formula & space group & system & functional & remark & result & measured \\
\hline
Ca$_{2}$NiSi$_{2}$ (calcium nickel silicide) & C2/m & nonmagnetic calculation & r²SCAN & - & D$_{calc}$ 3.22 g/cm³; cohesive energy (E$_{coh}$) 4.18 eV atom⁻¹; total DOS at the Fermi energy 0.52 per eV per atom & - \\
Mn-Au-Zn compound Mn$_{4}$AuZn & P4/mmm & - & r²SCAN & - & D$_{calc}$ 8.91 g/cm³; cohesive energy (E$_{coh}$) 3.19 eV atom⁻¹; total DOS at the Fermi energy 0.233 per eV per atom & - \\
MnBa$_2$H$_6$ & No. 225 & - & r²SCAN & - & D$_{calc}$ 4.47 g/cm³; cohesive energy (E$_{coh}$) 2.84 eV atom⁻¹ & - \\
LaAsSe & Pnma & - & PBE & - & D$_{calc}$ 6.26 g/cm³; decomposition energy ΔE$_{d}$ (compound minus competing phases) 7 meV per atom; cohesive energy (E$_{coh}$) 4.83 eV atom⁻¹; total DOS at the Fermi energy 0.01 per eV per atom & - \\
Tl$_{2}$HgF$_{6}$ (thallium mercury fluoride) & P4/nmm & - & r²SCAN & - & D$_{calc}$ 6.82 g/cm³; cohesive energy (E$_{coh}$) 2.92 eV atom⁻¹ & - \\
Na$_{4}$EuTe$_{3}$ (sodium europium telluride) & I4/mcm & - & PBE & - & maximum on-site magnetic moment 6.83 μ_B; μ_0M_s 0.32 T; Fermi-level spin polarization magnitude 88 %; ferromagnetic stabilization energy relative to the lowest competing magnetic order 1 meV per magnetic atom & - \\
half-Heusler TiCoAs & F-43m & - & LDA & - & B$_{0}$ 194 GPa & - \\
VBO$_{4}$ & I4$_{1}$/amd & - & r²SCAN & - & volume 7.9 Å³ per atom & - \\
SnGe$_{2}$SiO$_{8}$ & Pmmm & - & HSE06@PBE & - & calculated band-gap energy 3.72 eV & - \\
β-TaNO & - & - & PBE & - & calculated smallest valence-to-conduction band gap at the same k-point 2.228 eV & smallest direct gap = 2.67 eV (powder, optical) \\
GaSb & P4/mmm & - & WC & - & calculated band-gap energy 0.00 eV & GaSb (phase not stated): band gap = 0.68 eV (300 K, thermal band gap) \\
Sn2OF2 & C2/m & gap: G0W0, wavelength: 589, thickness: 500 & an independent-particle absorption spectrum (r2SCAN, shifted to G0W0's gap) & - & calculated absorption onset relative to the band gap 0.12 eV; index of refraction at 589 nm 2.00; Δn(589 nm) 0.156 & - \\
ScAuAl & P-62c & - & r²SCAN & - & D$_{calc}$ 8.09 g/cm³; cohesive energy (E$_{coh}$) 4.51 eV atom⁻¹; total DOS at the Fermi energy 0.40 per eV per atom & - \\
TlMg$_{4}$AsSe$_{4}$ & R3m & - & HSE06 & - & calculated lowest direct bandgap 0.82 eV & - \\
CaCr$_{2}$B$_{6}$ (calcium chromium boride) & Immm & - & r²SCAN & - & volume 9.3 Å³ per atom & - \\
LaGaH (lanthanum gallium hydride) & Cmcm & - & r²SCAN & - & total magnetic moment per atom 0.00 μ_B/atom & - \\
RbFeF$_{4}$ (rubidium iron fluoride) & I4$_{1}$/a & - & r²SCAN & - & r²SCAN-calculated μ_0M_s 0.00 T & - \\
LaInTe2 & Amm2 & - & HSE06 & - & total magnetic moment per atom 0.00 μ_B/atom & - \\
K$_{2}$NbVN$_{4}$ (potassium niobium vanadium nitride) & Pmma & - & r2SCAN+rVV10 & - & enthalpy of formation -0.97 eV atom⁻¹ & - \\
D022 NbAl3 & I4/mmm & - & PBEsol & doubtful & directionally averaged bare plasma frequency 1.640 eV; free-carrier plasma energy in the ab plane 1.588 eV; ω$_{p}$ ∥ c 1.740 eV; ρλ along the c-axis 65.89 10⁻¹⁶ Ω m² & - \\
B2 PdCu & Pm$\bar{3}$m & biaxial ε$_{∥}$ = +2.4%, (001) plane & PBEsol & - & D$_{calc}$ 10.76 g/cm³; average distance from each atom to its closest neighbor 2.575 angstrom; minimum first-shell distance around Cu 2.575 angstrom; maximum first-shell bond length around copper 2.575 angstrom; (001) out-of-plane strain -3.744 % & - \\
InGaSe$_{2}$ (indium gallium selenide) & - & freestanding sheet, double layer, interlayer rotation 180°, Se at the Ga top site & PBE+D3(BJ) & - & interlayer binding energy of the bilayer 0.293 J/m² & - \\
KMn2(CN2)N & P4/mmm & - & r²SCAN & - & D$_{calc}$ 3.69 g/cm³; decomposition energy ΔE$_{d}$ (compound minus competing phases) 240 meV per atom; cohesive energy (E$_{coh}$) 4.49 eV atom⁻¹ & - \\
AgScTe$_{2}$ (silver scandium telluride) & R3m & element: Ag & PET-OMAD, harmonic (on a structure that the potential relaxed and DFT didn't) & - & MLIP-predicted lowest ω$_{opt}$(Γ) (< 0 if imaginary) 58 cm⁻¹; highest zone-centre mode wavenumber from an ML force field neglecting LO/TO splitting 243 cm⁻¹; phonon ω$_{min}$ over cell-doubling q (ML potential, < 0 if imaginary) 16 cm⁻¹; largest imaginary phonon frequency from a machine-learning potential (given as negative, 0 if none) 0 cm⁻¹; highest phonon frequency from a machine-learned interatomic potential 254 cm⁻¹; average phonon frequency from a machine-learning interatomic potential 116 cm⁻¹ & - \\
Ti-Pb-Bi compound Ti$_{3}$PbBi$_{2}$ & P$\bar{6}$m2 & - & r²SCAN & - & total DOS at the Fermi energy 0.76 per eV per atom & - \\
CdZnTe2 & R3m & - & HSE06 & - & calculated band-gap energy 1.61 eV & - \\
Zr$_{3}$Te$_{4}$Cl$_{4}$ & P3m1 & - & HSE06 & - & calculated lowest direct bandgap 1.01 eV & - \\
PtS & P42/mmc & -2.25% uniaxial strain along [001], other dimensions held & LDA & doubtful & direction-averaged hole mass m$_{h}$ (harmonic mean) 0.294 m0 & - \\
BaCaI$_{4}$ (barium calcium iodide) & P2/c & - & r2SCAN+rVV10 & - & D$_{calc}$ 4.37 g/cm³; decomposition energy ΔE$_{d}$ (compound minus competing phases) 41 meV per atom; cohesive energy (E$_{coh}$) 3.64 eV atom⁻¹ & - \\
TiNbC (titanium niobium carbide) & R3m & - & PET-MAD-S 1.6 (machine-learned potential) & - & lowest Γ-point phonon frequency excluding acoustic modes (imaginary reported as negative) 217.7 cm⁻¹ & - \\
Ti-doped (10^17.5 cm⁻³) MoS$_{2}$ alloyed with 20% WS$_{2}$ and grown at 1025 °C with an anion share of 0.7 & - & - & r2SCAN & - & acceptor depth 0.218 eV; log₁₀ of the solute saturation concentration in cm⁻³ 19.03; supersaturation Δμ -0.479 eV & - \\
BaMg$_{5}$Sb$_{4}$ (barium magnesium antimonide) & P$\bar{3}$m1 & - & r²SCAN & - & D$_{calc}$ 4.22 g/cm³; decomposition energy ΔE$_{d}$ (compound minus competing phases) 19 meV per atom; cohesive energy (E$_{coh}$) 2.80 eV atom⁻¹ & - \\